Simulation summary

Crystal	Space group	observed	Method	Result
orthorhombic RuTe$_2$	-	RuTe2 (Pa-3): band gap = 0.39 eV (single crystal, optical absorption)	RPBE	calculated E$_g$ 0.33 eV
LaCdGe	P$\bar{6}$m2, No. 187	-	PBEsol+SOC	density of states within about 0.2 eV of the Fermi energy 0.643 states/eV per atom; mean Fermi speed 3.881 10⁵ m/s
Cu$_2$O containing 10^17.6 Be atoms/cm³, grown at 1100 °C and anion richness 1 (0 = anion-poor, 1 = anion-rich)	-	-	VASP (PBEsol)	base-10 logarithm of the hole concentration per cm³ 20.81; supersaturation in energy terms 1.10 eV
VCoSi	F$\bar{4}$3m, No. 216	-	vdW-DF-cx	ΔH$_f$ -0.58 eV atom⁻¹